DFT results

BeP2O6 (space group Fdd2) was studied in PBE0, where its energy relative to competing phases equals -107 meV per atom.
Within DFT-r2SCAN, Lu2CoIn (space group Fm-3m) (no spin) is found to have an average volume per atom of 20.9 Å³ per atom.
GeSe2 (space group Fdd2) was studied in PBEsol+D3(BJ) (remark: doubtful: it includes the strain energy of another functional's geometry), where its formation enthalpy equals -0.16 eV per atom. Measurements on GeSe2 (P21/c) find a formation enthalpy of -102 kJ/mol (by combustion calorimetry in fluorine).
PtSiS (space group Pbca) was studied in DFT-r2SCAN, where its average volume per atom equals 16.6 Å³ per atom.
B2 MgAg (space group Pm-3m) was studied in DFT-PBE, where its average volume per atom equals 18.6 Å³ per atom. Experimentally, it has a volume of 16.85 Å³/atom (diffraction).
Na2HfO3 (space group C2/m) was studied in DFT-r2SCAN, where its net magnetization equals 0.00 Bohr magnetons per atom.
Within rev-vdW-DF2, 2H-CuGaO2 (space group P63/mmc) (remark: doubtful) is found to have a mh* (harmonic average over directions) of 2.473 m_e.
Within DFT-r2SCAN, Li4Mg2Pd3Si3 (space group P3m1) is found to have a formation enthalpy of -0.52 eV per atom.
Within HSE06@PBE, GaN ((0001) in-plane biaxial strain of +1.5%, no out-of-plane cell relaxation) is found to have a theoretical band gap of 2.95 eV. In the lab, unstrained GaN (wurtzite, P63mc) shows a band gap of 3.51 eV (2 K).
Zr2CB (space group P-3m1) was studied in DFT-PBEsol, where its ρ0λ averaged over transport directions equals 11.69 10⁻¹⁶ Ω m², its in-plane ρ0 × λ (⊥ c) equals 15.90 10⁻¹⁶ Ω m², its ρ0 × λ (∥ c) equals 7.639 10⁻¹⁶ Ω m², its Poisson's ratio (Voigt–Reuss–Hill average) equals 0.262, its aggregate compressional wave velocity VP equals 7.440 km/s and its polycrystalline shear wave velocity equals 4.228 km/s.
Within SevenNet-l3i5 (machine-learned potential), YGaN2 (space group P3m1) ((0001) in-plane biaxial strain of -3%, no out-of-plane cell relaxation) is found to have an E_strained − E_unstrained of 23.49 meV per atom and a mean biaxial stress (tension positive) of -8.787 GPa.
Th2Ru6BC (space group Fm-3m) (nonmagnetic calculation) was studied in DFT-r2SCAN, where its mass density equals 12.05 g/cc, its cohesive energy equals 6.77 eV per atom and its electronic density of states at the Fermi level N(EF) equals 0.35 per eV per atom.
B33 HfNi (space group Cmcm) was studied in DFT-r2SCAN, where its formation enthalpy equals -0.50 eV per atom. Measurements on HfNi (Cmcm) find a formation enthalpy of -96.6 kJ/mol, or -0.5006 eV/atom (298 K, direct synthesis calorimetry).
Within r2SCAN+D4, SeBr3Cl (space group I-43m) is found to have a net magnetization of 0.00 Bohr magnetons per atom.
Within r2SCAN+rVV10, InCl3 (space group P63/mcm) is found to have a mass density of 3.36 g/cc, an energy relative to competing phases of 74 meV per atom and a cohesive energy of 3.03 eV per atom. When InCl3 (C2/m) is measured, the density is 3.46 g/cm³ (298 K) and the cohesive energy is 2.92 eV per atom (heats of formation).
HfZr2N3 (space group P-3m1) was studied in DFT-PBEsol, where its ρ0 × λ (∥ c) equals 7.986 10⁻¹⁶ Ω m², its Poisson's ratio (Voigt–Reuss–Hill average) equals 0.249, its aggregate compressional wave velocity VP equals 7.180 km/s, its polycrystalline shear wave velocity equals 4.150 km/s and its Debye temperature (elastic) equals 604.8 K.
Li3BaHg2 (space group P6/mmm) was studied in r2SCAN, from the optical spectrum, where its plasma frequency of the Drude term equals 4.42 eV.
ordered Mg0.5Hg0.5S (space group P-4m2) (at the lattice parameters of CdHgS2) was studied in PET-MAD-S 1.6 (machine-learned potential), where its lowest optical-branch frequency at the BZ center (negative for an imaginary mode) equals 55.59 cm⁻¹.
Within DFT-PBEsol, α-Zr (space group P63/mmc) (+1% biaxial strain in the (0001) plane) is found to have a lattice parameter a of 3.213 Å, a lattice constant c of 5.081 Å, a mass density of 6.668 g/cc, an average nearest-neighbor distance ⟨dNN⟩ of 3.146 Å, a shortest Zr–neighbor distance in the first coordination shell of 3.146 Å and a largest Zr–ligand distance in the first coordination shell of 3.213 Å. Experimentally, unstrained Zr (cph, P63/mmc) has a = 3.23, c = 5.15 Å. Experimentally, unstrained Zr (α, hcp, P63/mmc) has a density of 6.5 g/cm³ (298 K).
Within DFT-r2SCAN, PdZr2Se4 (space group Pm) is found to have an effective mass of electrons of 0.50 m_e.
Within DFT-r2SCAN, Hf2Ti4CN (space group Immm) is found to have an average volume per atom of 15.2 Å³ per atom.
Within PBE+U, VO (space group R-3m) is found to have a mass density of 5.33 g/cc. Experiment gives VO (Fm-3m) a density of 5.76 g/cm³ (288 to 298 K).
Within DFT-r2SCAN, Nd2W2O7(TeO3)2 (space group P-1) is found to have a total (electronic + ionic) dielectric constant of 14.0.
Within DFT-r2SCAN, ZrNiH (space group Cmcm) is found to have a formation enthalpy of -0.46 eV per atom.